Calculated properties

Q: What does r2SCAN+rVV10 give for FrPdTe (space group C2/m)?
A: The cell volume per atom is 37 Å³/atom.

Q: What does PBE give for V6FeNi6 (space group R-3m)?
A: The cell volume per atom is 12 Å³/atom.

Task: estimate the PBEsol result for VRu3 (space group Pm-3m).
Answer: cell volume per atom 13 Å³/atom

Q: What does r²SCAN give for YAg2BiSe4 (space group P2/m)?
A: The cell volume per atom is 25 Å³/atom.

Q: What does r²SCAN give for CaCuGe2O6 (space group C2/c)?
A: The cell volume per atom is 13 Å³/atom.
Measurements on CaCuGe2O6 (P21/c) find a volume of 11.70 Å³/atom (100 K, diffraction).

Task: estimate the r²SCAN result for NiPr2Zn (space group P21/m).
Answer: cell volume per atom 24 Å³/atom

Q: What does MACE-MPA-0 (machine-learned potential) give for Hf3Si (space group Pmmn)?
A: The cell volume per atom is 19 Å³/atom.

Task: estimate the r²SCAN result for EuNaO12P4 (space group P21/c).
Answer: cell volume per atom 13 Å³/atom